Computed values

Calculations on CaZr(PO$_4$)$_2$ (C2/m) with r²SCAN + SOC yield a SOC-corrected r2SCAN band gap of 4.32 eV. Calculations on chalcopyrite AgInTe$_2$ with HSE06 yield a calculated bandgap energy of 0.98 eV. Measurements on it find a band gap of 1.04 eV. With HSE06, we obtain for Al vacancy in Ca4Al2Si2O11 (C2) (remark: further charges may be stable) a (+2/+1) double donor level above the valence band of 0.26 eV, a (+2/+1) double donor level below the conduction band of 6.30 eV, a (+1/-1) transition level above the valence band of 1.47 eV, a (+1/-1) transition level below the conduction band of 5.10 eV, a (-1/-3) transition level above the valence band of 1.70 eV and a (-1/-3) transition level below the conduction band of 4.87 eV. With r²SCAN+U+rVV10, we obtain for Tl$_2$CoBr$_4$ (P2$_1$/m) a mean combined spin moment of each Co atom and the polarization it induces of 3 μ_B. With r2SCAN, we obtain for AgTaP$_2$O$_6$(P$_2$O$_7$) (P2$_1$2$_1$2$_1$) an electronic dielectric constant of 3.02, an ε$_{ion}$ of 5.37, a real part of the refractive index of 1.74, a birefringence δ of 0.018, an optical reflectivity at photon energies below E$_g$ of 0.073 and a high-frequency polarizability α$_∞$ of 24.7 Å³ per formula unit. With r²SCAN+rVV10 with HSE06 band edges, we obtain for Fm-3m K2PdCl6(111) on P63mc BeO(10-10) a ΔE$_v$ (film relative to the substrate) of 0.373 eV and a ΔE$_c$ (film relative to the substrate) of -7.08 eV. With r²SCAN with HSE06 band edges, we obtain for germanium-site carbon in Ge$_7$Si$_{25}$ (P1) (Wyckoff 1a (0.87, 0.37, 0.75), at the chemical potential limit that most favors the defect) a formation energy at the VBM for charge state 0 of 2.12 eV. Calculations on Na$_6$Ag$_7$ (R$\bar{3}$m) (compare: mixture) with PBEsol yield a band gap calculated with the PBEsol functional of 0.00 eV. Calculations on Cs$_2$MgGeTe$_4$ (I$\bar{4}$2m) with r²SCAN+rVV10 yield a mean Cs Bader volume of 35.4 Å^3, a mean Mg Bader volume of 8.0 Å^3, a mean Ge Bader volume of 20.4 Å^3 and a mean Te Bader volume of 50.4 Å^3. Calculations on ZrCoGe (P-62m) with r2SCAN yield a formation enthalpy of -0.67 eV/atom. Calculations on C12H12N2O4 (P-1) with r²SCAN+rVV10 shifted to the HSE06 gap yield a 589 nm refractive index along an indicatrix axis inclined at 15° to a of 1.56, a refractive index at 589 nm in a direction 53° from the b axis of 1.83 and a 589 nm refractive index for polarization 37° off the c-axis of 1.94. With r²SCAN+rVV10 shifted to the HSE06 gap, we obtain for K$_2$Pb$_2$TeS$_2$ (C2/m) a 589 nm refractive index for polarization 33° off the c-axis of 2.46, a RI at 589 nm (along b) of 2.56 and a 589 nm refractive index along an indicatrix axis inclined at 55° to a of 4.62. Calculations on Sr$_2$ZnHfSe$_5$ (Cmc2$_1$) with r²SCAN+rVV10 yield a formation enthalpy of -1.74 eV/atom. With r2SCAN, we obtain for YPt$_2$In$_7$ (I4/mmm) a mean Y Bader volume of 17.6 Å^3, a mean Pt Bader volume of 25.4 Å^3 and a mean In Bader volume of 23.4 Å^3. With r²SCAN+rVV10, we obtain for K$_2$MnS$_2$ (Ibam) a net spin moment of 0.00 μ_B/atom. Calculations on BaMg(SO$_4$)$_2$ (R$\bar{3}$) (evaluated at temperature T = 300 K) with r2SCAN yield a cubic anharmonicity of the forces at classical thermal amplitudes as a percentage of the harmonic term of 12, a 100 × τ$_{4ph}$⁻¹/τ$_{total}$⁻¹ for heat-carrying modes of 12 and a tunnelling contribution as a percentage of thermal conductivity of 10. With r²SCAN+U, we obtain for NaUI$_6$ (C2) a magnitude of the U spin magnetic moment with spin-orbit coupling of 1.41 μ_B. With r2SCAN, we obtain for CaNi$_4$Au$_8$ (I4/mmm) a density of states at the Fermi level of 0.58 per eV per atom. Calculations on B20 MnGe (-2% biaxial strain parallel to (111)) with SevenNet-0 (machine-learned potential) yield a cell volume per atom of 13.2 Å³ per atom. Calculations on AgAu10Ga2 (Fmmm) with r2SCAN yield a colour parameter L* of 87, a color coordinate a* of 1, a color parameter b* of 10 and a C*$_{ab}$ of 10. With r2SCAN, we obtain for HfPtGa (P$\bar{6}$2m) a Drude plasma energy ħΩ_p of 3.37 eV, a Fermi velocity v$_F$ (rms) of 6.38 ×10⁵ m/s, a resistivity–mean free path product (ρλ) of 27.8 ×10⁻¹⁶ Ω m², a lowest plasma frequency ω$_p$ of 0.74 eV, a largest principal plasma frequency of 5.74 eV and a ρλ product along the best axis of 9.57 ×10⁻¹⁶ Ω m². With r2SCAN, we obtain for rock-salt HgPo a shear modulus of 15 GPa and a tensile modulus of 41 GPa. Calculations on Sr$_2$SeH$_2$ (I4/mmm) with PBEsol yield a frequency of the lowest Γ-point optical mode (negative values denote imaginary frequencies) of 99.63 cm^-1, a ⟨ε$_∞$⟩ of 5.235, a zero-frequency electronic refractive index (directional average) of 2.288 and a birefringence n$_∥$ − n$_⊥$ relative to the optic axis of 0.020. With r²SCAN+rVV10 with HSE06 band edges, we obtain for the Si$_3$Ge(112) (P$\bar{4}$m2) [diamond structure (110)]/ZnTe(110) (F$\bar{4}$3m) heterointerface a ΔE$_v$ (film relative to the substrate) of 0.971 eV and a ΔE$_c$ (film relative to the substrate) of -0.238 eV.